Simulation summary

compound & space group & system & theory & remark & highest zone-center phonon [cm⁻¹] & expt. \\
\hline
NbIr$_{2}$ & I4/mmm & - & r2SCAN meta-GGA & without LO-TO splitting & 179 & - \\
Sc$_{2}$MnFeAu$_{8}$ & I4/mmm & - & DFT (PBEsol) & without LO-TO splitting & 256 & - \\
GeSn10C & P3m1 & - & r2SCAN meta-GGA & without LO-TO splitting & 523 & - \\
RbGeBi & P6$_{3}$mc & - & SevenNet-0 (machine-learned potential) & without LO-TO splitting & 136 & - \\
K2GdF5 & Pnma & - & r2SCAN meta-GGA & without LO-TO splitting & 442 & - \\
WV$_{2}$TaC$_{4}$ & Pmm2 & - & DFT (PBEsol) & without LO-TO splitting & 710 & - \\
Ba2CaWO6 & C2/m & -2% uniaxial strain along [001] & r2SCAN meta-GGA & without LO-TO splitting & 840 & unstrained Ba2CaWO6 (I4/m): highest zone-centre phonon = 834 cm⁻¹ (powder, Raman) \\
MnFe$_{2}$Ni$_{3}$ & P2/m & - & MEAM (force field) & without LO-TO splitting & 274 & - \\
Ta3SiC & Cmcm & - & DFT (PBEsol) & without LO-TO splitting & 748 & - \\
YCoSn2 & Cmcm & - & DFT (PBEsol) & without LO-TO splitting & 209 & - \\
TaNb3Ni2 & Amm2 & - & DFT (PBEsol) & without LO-TO splitting & 256 & - \\
ScW & P4/nmm & - & PET-OMat-S (machine-learned potential) & without LO-TO splitting & 238 & - \\
TiSiO$_{4}$ & Pnc2 & - & r2SCAN meta-GGA & without LO-TO splitting & 874 & - \\
Pt5Al & P-62m & - & PET-OMat-S (machine-learned potential) & without LO-TO splitting & 193 & - \\